Computed values

We ran DFT (r2SCAN) on orthorhombic AlCrGe (Fdd2, #43) and found that its d(log moment)/d(log volume) is 1.73 and its bulk modulus −V(∂P/∂V) is 83.4 GPa.
When tetragonal PtPd2Fe (P4/mmm, #123) is calculated with DFT (r2SCAN), the d(log moment)/d(log volume) is 0.27 and the bulk modulus −V(∂P/∂V) is 206 GPa.
We ran DFT (r2SCAN) on rhombohedral Sn4Pt2Mn (R-3m, #166) and found that its d(log moment)/d(log volume) is 0.57 and its bulk modulus −V(∂P/∂V) is 94.5 GPa.
When tetragonal Co2Fe3 (I4/mmm, #139) is calculated with DFT (r2SCAN), the d(log moment)/d(log volume) is 0.36 and the bulk modulus −V(∂P/∂V) is 198 GPa.
We ran DFT (r2SCAN) on tetragonal Al4Rh3Co (P4/mmm, #123) and found that its d(log moment)/d(log volume) is 2.87 and its bulk modulus −V(∂P/∂V) is 206 GPa.
When tetragonal Al2WV5 (P-4m2, #115) is calculated with DFT (r2SCAN), the d(log moment)/d(log volume) is 10.4 and the bulk modulus −V(∂P/∂V) is 173 GPa.
We ran DFT (r2SCAN) on La3Y2Co2 (C2/m) and found that its d(log moment)/d(log volume) is 1.68 and its bulk modulus −V(∂P/∂V) is 36.2 GPa.
We ran DFT (r2SCAN) on monoclinic Fe4Mn8Y (Cm, #8) and found that its d(log moment)/d(log volume) is 1.04 and its bulk modulus −V(∂P/∂V) is 81.0 GPa.
When tetragonal Ga5RhCo4 (P4/mmm, #123) is calculated with DFT (r2SCAN), the d(log moment)/d(log volume) is 2.52 and the bulk modulus −V(∂P/∂V) is 189 GPa.
We ran DFT (r2SCAN) on orthorhombic MnLaB4 (Pbam, #55) and found that its d(log moment)/d(log volume) is 1.68 and its bulk modulus −V(∂P/∂V) is 155 GPa.
When hexagonal Co3Ta2Si (P6_3/mmc, #194) is calculated with DFT (r2SCAN), the d(log moment)/d(log volume) is 18.9 and the bulk modulus −V(∂P/∂V) is 263 GPa.
We ran DFT (r2SCAN) on monoclinic V3Ag2TeS6 (Pm, #6) and found that its d(log moment)/d(log volume) is 9.94 and its bulk modulus −V(∂P/∂V) is 57.8 GPa.
We ran DFT (r2SCAN) on tetragonal Ga2ZnCo2 (P4/mbm, #127) and found that its d(log moment)/d(log volume) is 1.39 and its bulk modulus −V(∂P/∂V) is 143 GPa.
When Ti2Fe2IrPtGa2 (P-4m2) is calculated with DFT (r2SCAN), the d(log moment)/d(log volume) is 2.99 and the bulk modulus −V(∂P/∂V) is 181 GPa.
When Ti2AuSn (I4/mmm) is calculated with DFT (r2SCAN), the d(log moment)/d(log volume) is 0.71 and the bulk modulus −V(∂P/∂V) is 129 GPa.
In the lab, AlFe3 (Fm-3m) shows a bulk modulus of 144 GPa (single crystal, single-crystal elastic constants). When cubic AlFe3 (Pm-3n, #223) is calculated with DFT (r2SCAN), the d(log moment)/d(log volume) is 0.69 and the bulk modulus −V(∂P/∂V) is 144 GPa.
When FeRh2Ir2 (Immm) is calculated with DFT (r2SCAN), the d(log moment)/d(log volume) is 1.11 and the bulk modulus −V(∂P/∂V) is 282 GPa.
We ran DFT (r2SCAN) on tetragonal Ga2Pd9Mn (P4/mmm, #123) and found that its d(log moment)/d(log volume) is 0.36 and its bulk modulus −V(∂P/∂V) is 171 GPa.
We ran DFT (r2SCAN) on monoclinic Cu2PtNi (C2/m, #12) and found that its d(log moment)/d(log volume) is 11.1 and its bulk modulus −V(∂P/∂V) is 200 GPa.
We ran DFT (r2SCAN) on cubic Nb15Ti (Pm-3m, #221) and found that its d(log moment)/d(log volume) is 7.94 and its bulk modulus −V(∂P/∂V) is 169 GPa.
We ran DFT (r2SCAN) on monoclinic AlGaY4 (C2/c, #15) and found that its d(log moment)/d(log volume) is -2.27 and its bulk modulus −V(∂P/∂V) is 41.5 GPa.
We ran r2SCAN+rVV10 on CrSnV3Te8 (R3m) and found that its d(log moment)/d(log volume) is 0.45 and its bulk modulus −V(∂P/∂V) is 43.8 GPa.
We ran DFT (r2SCAN) on orthorhombic CrNdB4 (Pbam, #55) (remark: 4f moments left out) and found that its d(log moment)/d(log volume) is 1.81 and its bulk modulus −V(∂P/∂V) is 190 GPa.
When rhombohedral Pd3Ba (R-3m, #166) is calculated with DFT (r2SCAN), the d(log moment)/d(log volume) is 7.39 and the bulk modulus −V(∂P/∂V) is 92.7 GPa.